Simulation summary

Crystal & Space group & System & observed & Method & Remark & Theoretical band gap [eV] \\
\hline
Ge1 Mg1 O3 & P2$_1$/m & +1.5% uniaxial strain along [010] & unstrained Ge1 Mg1 O3 (Pbca): optical gap 5.68 eV (polycrystal, 295 K, diffuse reflectance) & SCAN0 & - & 6.08 \\
Ge2 W1 & I4/mmm & - & - & rSCAN & - & 0.00 \\
F6 Nb1 Zr1 & Fm$\bar{3}$m & on the lattice of TiNbF6 & - & DFT-LDA & doubtful: a missing or small moment may come from starting with too little spin, or none & 0.00 \\
Br6 K1 Na1 Ru1 & P312 & - & - & HSE06 hybrid DFT & - & 1.60 \\